Calculated properties

Within HSE, Cu1 Pb1 Sr1 (space group I41md) is found to have a mean atomic volume of 28.4 Å3/atom.

Ag2HgPbSe4 (space group Pmn21) was studied in SevenNet-0 (machine-learned potential), where its mean atomic volume equals 30.1 Å3/atom.

Within r²SCAN, Al2 As2 B1 P1 (space group P3m1) (under 3 GPa pressure) is found to have a mean atomic volume of 18.5 Å3/atom.

Ag1 As1 Sc2 Se2 (space group I-4m2) was studied in MACE-MPA-0 (machine-learned potential), where its mean atomic volume equals 28.7 Å3/atom.

Within r²SCAN, Na1 O9 P3 Sr1 (space group P-1) is found to have a mean atomic volume of 13.2 Å3/atom.

Within optPBE-vdW, V4RhAu3 (space group I4/mmm) is found to have a mean atomic volume of 15.1 Å3/atom.

F8 H2 Np1 Tl1 (space group P-1) was studied in r2SCAN+rVV10, where its mean atomic volume equals 14.6 Å3/atom.

D022 NbPd3 was studied in vdW-DF3-opt1, where its mean atomic volume equals 15.2 Å3/atom. In experiments on it, the volume is 15.01 Å³/atom (diffraction).

Ba2AgPO6 (space group I4/m) was studied in r²SCAN, where its mean atomic volume equals 13.0 Å3/atom.

Ga3 La1 O6 (space group P63/mmc) was studied in r²SCAN, where its mean atomic volume equals 15.2 Å3/atom.

Within GGA-PBEsol, Ca8 Cd1 In1 Zn6 (space group Cmmm) is found to have a mean atomic volume of 24.5 Å3/atom.

Within r2SCAN+rVV10, Al3 N4 Y1 (space group I-42m) is found to have a mean atomic volume of 12.0 Å3/atom.

Within r²SCAN, Ga1 Pd2 Y1 (space group Pnma) is found to have a mean atomic volume of 18.2 Å3/atom.

Cu1 Pd1 Sn1 (space group I4mm) was studied in r²SCAN, where its mean atomic volume equals 16.1 Å3/atom.

Li4 O8 Sn3 (space group R-3m) was studied in r²SCAN, where its mean atomic volume equals 11.3 Å3/atom.

Within r2SCAN+rVV10, HgAsP (space group C2) is found to have a mean atomic volume of 22.5 Å3/atom.

C12H6N4O2Zn (space group Pc) was studied in r2SCAN+rVV10, where its mean atomic volume equals 10.4 Å3/atom.

Within r²SCAN, Ca1 Co1 La1 Mg2 (space group P4/mmm) is found to have a mean atomic volume of 27.3 Å3/atom.

B31 rhodium germanide was studied in DFT-LDA, where its mean atomic volume equals 14.5 Å3/atom. Experimentally, it has a volume of 15.01 Å³/atom (diffraction).

Within r²SCAN, As1 Ir1 P1 (space group P21/c) is found to have a mean atomic volume of 16.5 Å3/atom.

Within r²SCAN, Fe1 Mn1 Nb1 Sn1 (space group F-43m) is found to have a mean atomic volume of 15.5 Å3/atom.

Within DFT-LDA, As1 Au1 Ba2 (space group Fm-3m) is found to have a mean atomic volume of 29.5 Å3/atom.

Al2 As1 P1 (space group P-3m1) ((2,2) superlattice) was studied in GFN1-xTB (tight binding), where its mean atomic volume equals 17.0 Å3/atom.

Within r²SCAN, C1 Lu3 Tl1 (space group Pm-3m) is found to have a mean atomic volume of 21.6 Å3/atom.